First-principles data

r2SCAN+rVV10 run on ZrV2Te6 (#12) finished: net spin moment = 0.34 μB per atom
PBEsol run on Hf2Ru2SiGe (P-6m2), 2 + 2 superlattice finished: near-Fermi-level density of states (DOS, window half-width ≈ 0.4 eV) = 0.661 states/eV per atom
r²SCAN run on TaSbO4 (#7) finished: mean atomic volume = 13.7 Å^3/atom; vs measured: TaSbO4 (Pnna): volume 13.37 Å³/atom (diffraction)
r²SCAN run on ScPt2In (#123) finished: n(Sc 3d) per atom summed over filled states = 1.8, E_F-referenced center of mass of the occupied Sc 3d partial DOS = -3.13 eV, n(Pt 5d) per atom summed over filled states = 9.0, E_F-referenced center of mass of the occupied Pt 5d partial DOS = -3.73 eV, n(In 5s) per atom summed over filled states = 1.2, E_F-referenced center of mass of the occupied In 5s partial DOS = -6.63 eV
r2SCAN+rVV10 with HSE06 band edges run on VO(PO4) (P4/n), Mo on V's site (remark: further charges may be stable) finished: (+/0) CTL above the VBM = 2.14 eV, donor ionization energy (+/0) = 0.97 eV
r²SCAN run on La3Pt8In (R3m) finished: L* value = 79, CIELAB a* = -2, color parameter b* = 0.00, chroma in the CIE L*a*b* colour space = 2
r2SCAN with HSE06 band edges run on Cu2AlBS4 (#82), substitutional Mg on the Cu site, site 2c at 0 0.5 0.25, in the growth that favours it most (remark: further charges may be stable) finished: E_f(q = +1, E_F = E_VBM) = -0.05 eV, E_f(q = 0, E_F = E_VBM) = 2.73 eV, E_f(q = -1, E_F = E_VBM) = 5.43 eV
r2SCAN+rVV10 run on FrNbSe3 (#186) finished: Se-site V_zz = 14.3 ×10²¹ V/m², selenium electric field gradient (EFG) asymmetry parameter = 0.55